Computed values

Within LDA, TaWS2Se2 (P-6m2) (uniaxial strain ε = +0.8% along [11-20]) is found to have a computed band gap of 0.00 eV.

Within TPSS, HfNiSn half-Heusler is found to have a computed band gap of 0.33 eV. When HfNiSn (F-43m) is measured, the band gap is 0.22 eV (half-Heusler, approximate, undoped).

NaIO3 (R3c) was studied in HSE06, where its computed band gap equals 3.96 eV.

NbO2Br (Ama2) was studied in HSE06, where its computed band gap equals 2.65 eV.

Within HSE06, CaCdCl2F2 (P4mm) is found to have a computed band gap of 4.39 eV.

FeOsSi2 (Fm-3m) was studied in r²SCAN, where its computed band gap equals 0.00 eV.

Within PBEsol, BaMg2In2 (I4/mmm) is found to have a computed band gap of 0.00 eV.

La2GeICl (R3m) was studied in HSE06, where its computed band gap equals 0.78 eV.

Sc2C (R-3m) was studied in PBE, where its computed band gap equals 0.00 eV.

ZrNBr (Pmmn) was studied in r²SCAN+rVV10, where its computed band gap equals 2.21 eV.

Within PBE, Hf2CN (R-3m) is found to have a computed band gap of 0.00 eV.

Within HSE06+D3, Hg3AsSe4I (P6_3mc) is found to have a computed band gap of 2.01 eV. In experiments on it, the band gap is 2.13 eV (optical absorption).

Within B3LYP, ZnSc2S4 (Fd-3m) is found to have a computed band gap of 2.01 eV. In the lab, it shows a band gap of 2.07 eV (powder, diffuse reflectance).

CaAs3 (C2/m) was studied in r²SCAN, where its computed band gap equals 0.00 eV. As measured, CaAs3 (triclinic CaP3-family structure, P-1) has a band gap of 0.17 eV (single crystal, magneto-infrared reflectivity).

Aurivillius phase Bi2CoO2F4 (I4/mmm) was studied in r²SCAN+U+rVV10, where its computed band gap equals 1.66 eV.

Tl4SiS4 (Cc) was studied in HSE06, where its computed band gap equals 2.44 eV. In experiments on Tl4SiS4 (phase not stated), the band gap is 2.2 eV.